DFT results

crystal & symmetry & case & method & volume [Å³ per atom] & experiment \\
\hline
lithium platinum tin antimonide Li7Pt4SnSb3 & R3m, rhombohedral & - & r2SCAN & 16.4 & - \\
Bi2Se3 & C2/m & - & r2SCAN & 32.0 & Bi2Se3 (R-3m): volume = 28.38 Å³/atom (diffraction) \\
stishovite (SiO2) & - & - & PBEsol & 7.9 & volume = 7.77 Å³/atom (diffraction) \\
barium magnesium rhodium hydride BaMgRh2H4 & P4/mmm, tetragonal & - & r2SCAN+rVV10 & 11.8 & - \\
BeLiPO4 & R3, rhombohedral & - & HSE06 & 9.7 & - \\
intermetallic AgNiAl3 & P3m1, trigonal & - & PBEsol & 15.3 & - \\
Sc2InN3 & P-3m1 & - & LDA & 11.3 & - \\
copper selenide Cu3Se2 & P4mm, tetragonal & - & PBEsol & 16.2 & Cu3Se2 (P-421m): volume = 17.56 Å³/atom (diffraction) \\
InScAlGaO6 & R3 & - & PBE & 11.0 & - \\
thallium iodide TlI & R-3, rhombohedral & - & r2SCAN+rVV10 & 40.6 & TlI (Pm-3m): volume = 36.99 Å³/atom (diffraction) \\
rocksalt BaS & - & (001) in-plane biaxial strain of +1% & PBEsol & 32.4 & unstrained BaS (Fm-3m): volume = 32.58 Å³/atom (diffraction) \\
ordered W0.5Mo0.5N & P3m1, trigonal & - & vdW-DF-cx & 11.6 & - \\
hexagonal NiSb & - & - & WC & 17.0 & volume = 17.28 Å³/atom (diffraction) \\
rhombohedral Sb & R-3m, rhombohedral & (0001) in-plane biaxial strain of +2% & PBEsol & 30.4 & unstrained Sb (R-3m): volume = 29.96 Å³/atom (4 K, diffraction) \\
titanium aluminum nitride TiAlN2 & P4/mmm, tetragonal & - & LDA & 8.7 & - \\
HTeO2F & P212121 & - & r2SCAN+D4 & 12.8 & - \\